tetragonal Al$_2$Cu$_5$Pt (space group No. 115) / r2SCAN / ρ 9.36 g/cm3 / signed distance to the hull of all other phases (positive above) 48 meV/atom / cohesion energy 4.38 eV per atom / electronic DOS g(E$_F$) 0.30 per eV per atom
monoclinic SnMn$_2$S$_6$ (space group No. 12) / HISS / net magnetic moment μ 0.67 Bohr magnetons per atom
cubic In$_7$Pd$_3$ (space group No. 229) / r2SCAN / formation energy from the elements -0.46 eV per atom; vs observed: formation enthalpy = -430 kJ/mol (300 K, high-temperature direct drop calorimetry)
monoclinic Sc$_2$BaSi$_3$O$_{10}$ (space group No. 11), Ba antisite on the Sc site / DD-RSH-CAM (remark: further charges may be stable) / (0/-1) CTL above the VBM 2.31 eV / (0/-1) CTL below the CBM 6.47 eV
U3LiRb3S8 (space group R-3m, No. 166) / r2SCAN+rVV10 / 300 K effective density of valence-band states N$_V$ 5.8e+20 cm^-3 / energy separation to the next valence band of the same spin 0.00 eV / energy distance to the opposite-spin VBM 1.43 eV
triclinic NbPd$_7$Zn$_7$KF$_{48}$ (space group No. 1) / r2SCAN0 / calculated VBM–CBM gap 5.09 eV
hexagonal GaCo$_3$Zr$_2$ (space group No. 194) / r2SCAN / V/N 14.7 Å3/atom
monoclinic IrCoCa$_3$O$_6$ (space group No. 15) / r2SCAN+U shifted to the HSE06 gap / calculated onset energy in excess of the band gap E$_g$ 0.03 eV / photon energy at which the direct absorption coefficient reaches 10 μm⁻¹ 1.82 eV / direct absorption coefficient at 589 nm 7.3 per μm / photovoltaic efficiency limit of a 0.5 μm film from direct optical transitions 23.8 %